At the r²SCANh level, stannite InZn$_2$CuS$_4$ (uniaxial strain ε = +1.6% along [110]) shows a calculated electronic band gap of 1.87 eV.
According to r²SCAN, Ga$_2$Os (Fddd) has a calculated electronic band gap of 0.91 eV.
According to rVV10, HfTi4S10 (P-3m1) (remark: doubtful: the gap is so narrow that the bands may be crossed or inverted) has a calculated electronic band gap of 0.08 eV.
At the HSE level, zincospiroffite (Zn$_2$Te$_3$O$_8$) shows a calculated electronic band gap of 4.68 eV. Experimentally, it has a band gap of 3.75 eV (single crystal, optical absorption).
At the HSE level, GaAg$_2$Sr (R$\bar{3}$m) shows a calculated electronic band gap of 0.00 eV.
At the HSE level, Rb2Ag2NpS4 (C2/m) shows a calculated electronic band gap of 1.87 eV.
At the HSE level, InAuScY (F$\bar{4}$3m) shows a calculated electronic band gap of 0.00 eV.
At the HSE level, CrInO$_3$ (R$\bar{3}$) shows a calculated electronic band gap of 3.76 eV.
At the r²SCAN level, Pr5NiPb3 (P63/mcm) (remark: 4f levels left out) shows a calculated electronic band gap of 0.00 eV.
According to HSE, an Ir$_4$ScY$_3$(110) slab (P4/mmm) (thickness t = 4.6 Å) has a calculated electronic band gap of 0.00 eV.
At the HSE level, Tl2UO2F4 (C2/m) shows a calculated electronic band gap of 3.96 eV.
According to SCAN, Au$_3$CsSe$_2$ (C2/m) has a calculated electronic band gap of 2.18 eV.